Simulation summary

HSE06@PBE run on AlSb (space group F-43m), +1.5% uniaxial strain along [111] finished: theoretical band gap = 1.67 eV; vs lab value: unstrained AlSb (sphalerite, F-43m): band gap = 1.6 eV (298 K)
HSE06 hybrid DFT run on Ga2O3 (gallia) (space group P21) finished: theoretical band gap = 4.06 eV; vs lab value: Ga2O3 (β, C2/m): band gap = 4.85 eV
TASK run on zinc blende beryllium selenide, under 12 GPa pressure finished: theoretical band gap = 3.53 eV; vs lab value: BeSe (F-43m) at ambient pressure: band gap = 4.2 eV
HSE06 hybrid DFT run on AgScP2S6 (space group P-31c) finished: theoretical band gap = 2.96 eV
DFT (PBE) run on ZnPr (space group Cmcm) (remark: 4f levels left out) finished: theoretical band gap = 0.00 eV
HSEsol run on Cu3K3As2 (space group R-3m), -3% (0001) biaxial strain finished: theoretical band gap = 1.93 eV
HSE06 hybrid DFT run on TiTl2O3 (space group P-1) finished: theoretical band gap = 2.34 eV
r²SCAN+rVV10 run on InBiTe3 (space group C2/m) finished: theoretical band gap = 0.00 eV
LDA (VWN) run on HfTaN2 (space group P-6m2) finished: theoretical band gap = 0.00 eV
GW (G₀W₀@r²SCAN) run on InNaS2 (space group P2), start: r²SCAN finished: theoretical band gap = 1.21 eV; vs lab value: InNaS2 (R-3m): band gap = 2.3 eV
DFT (PBE) run on MnRb2Se2 (space group Ibam) finished: theoretical band gap = 1.73 eV
HSE06 hybrid DFT run on NaBiS2 (sodium bismuth disulfide) (space group R-3m) finished: theoretical band gap = 2.12 eV; vs lab value: NaBiS2 (alloy, Fm-3m): band gap = 1.4 eV (nanostructure, optical absorption)
WC run on wurtzite BP (space group P63mc) finished: theoretical band gap = 0.89 eV; vs lab value: BP (F-43m): band gap = 2.0 eV (298 K)
r²SCAN+U run on Ga2Ni4Sr6O17 (space group P-1) finished: theoretical band gap = 0.52 eV
r2SCAN meta-GGA run on VW2CrB6 (space group Amm2), no spin finished: theoretical band gap = 0.00 eV
GW (G₀W₀@PBE) run on rhombohedral potassium metaniobate (space group R3m), -2.25% (0001) biaxial strain finished: theoretical band gap = 3.25 eV
HSE03 run on fluorite PrO2 (space group Fm-3m), at 4 GPa finished: theoretical band gap = 0.00 eV; vs lab value: PrO2 (fluorite, Fm-3m) at ambient pressure: band gap = 2.0 eV (powder, diffuse reflectance)
G0W0 with spin-orbit coupling run on LuAg3Sc2S6 (space group P-31m) finished: theoretical band gap = 2.20 eV
TASK run on Mg(SCN)2 (magnesium dithiocyanate) (space group P21/c) finished: theoretical band gap = 4.75 eV
PBE+D3(BJ) run on ordered Mg0.25Cd0.25Zn0.5O (space group P3m1), +0.75% (0001) biaxial strain finished: theoretical band gap = 0.53 eV
DFT (PBEsol) run on zinc blende aluminium arsenide (space group F-43m) finished: theoretical band gap = 1.34 eV; vs lab value: band gap = 2.16 eV
GLLB-SC run on half-Heusler lithium zinc nitride finished: theoretical band gap = 1.48 eV; vs lab value: band gap = 1.91 eV (at an unstated temperature)
GW (G₀W₀@PBE) run on SrKCO3F (space group P-6m2), under uniaxial strain of +4.5% in the [0001] direction finished: theoretical band gap = 6.66 eV; vs lab value: unstrained SrKCO3F (P-6m2): optical gap = 6.36 eV (single crystal, UV transmission cut-off wavelength)
r2SCAN meta-GGA run on ZnWMoO7 (space group P21) finished: theoretical band gap = 2.24 eV
DD-r²SCANH with spin-orbit coupling run on GaSrLiN2 (space group P2/m) finished: theoretical band gap = 2.58 eV
HSE06@PBE run on vacancy-ordered double perovskite rubidium hexabromostannate(IV) (space group Fm-3m) finished: theoretical band gap = 2.31 eV
B3LYP run on Na2LiY3S6 (space group C2/m) finished: theoretical band gap = 3.62 eV
HSE06 hybrid DFT run on La2BaSiN4 (space group I-42d) finished: theoretical band gap = 2.27 eV
GW (G₀W₀@r²SCAN) run on HfSrN2 (space group P4/nmm), start: r²SCAN finished: theoretical band gap = 2.86 eV
rev-vdW-DF2 run on fluorite-type gold dialuminide finished: theoretical band gap = 0.00 eV; vs lab value: band gap = 0 eV (a metal, no gap)
DFT (PBE) run on Ga2AlAs3 (space group Imm2), (100) surface, 6.0 Å film finished: theoretical band gap = 0.33 eV
HSE06 hybrid DFT run on Mg4ZnS5 (space group P3m1) finished: theoretical band gap = 2.56 eV